Simulation summary

According to DFT (r2SCAN), Sr2GeP4 (#122) has an E_form of -0.80 eV atom⁻¹.

At the DFT (PBEsol) level, B2 ScIr shows an E_form of -1.02 eV atom⁻¹. As measured, ScIr (Pm-3m) has a formation enthalpy of -180 kJ/mol (by direct synthesis calorimetry).

According to r2SCAN+rVV10, RuCl2F2 (#65) has an E_form of -1.41 eV atom⁻¹.

According to DFT (r2SCAN), YGaH (Cmcm) has an E_form of -0.75 eV atom⁻¹.

At the DFT (r2SCAN) level, VTiNbN3 (#107) shows an E_form of -1.40 eV atom⁻¹.

At the PET-OMat-S (machine-learned potential) level, Mo6PtAl (#200) shows an E_form of -0.20 eV atom⁻¹.

According to DFT (r2SCAN), Li2PdBr4 (I4/m) has an E_form of -1.14 eV atom⁻¹.

According to r2SCAN+rVV10, CaLa2Te4 (I-42d) has an E_form of -1.88 eV atom⁻¹.

According to r2SCAN+D4, ZrRhBi (#216) has an E_form of -0.83 eV atom⁻¹.

According to DFT (r2SCAN), GaAgTe2 (#113) has an E_form of -0.09 eV atom⁻¹. Measurements on GaAgTe2 (I-42d) find a formation enthalpy of -140.2 kJ/mol.

According to r2SCAN+rVV10, Cs7Au5O2 (#71) has an E_form of -0.69 eV atom⁻¹.

At the AM05 level, rock-salt calcium monotelluride shows an E_form of -1.68 eV atom⁻¹. Experimentally, it has a formation enthalpy of -272.1 kJ/mol.